PtS (P4₂/mmc, No. 131), -0.75% biaxial strain parallel to (001) / rSCAN / volume per atom 18 Å³ per atom; vs observed: unstrained PtS (P42/mmc): volume 18.36 Å³/atom (diffraction)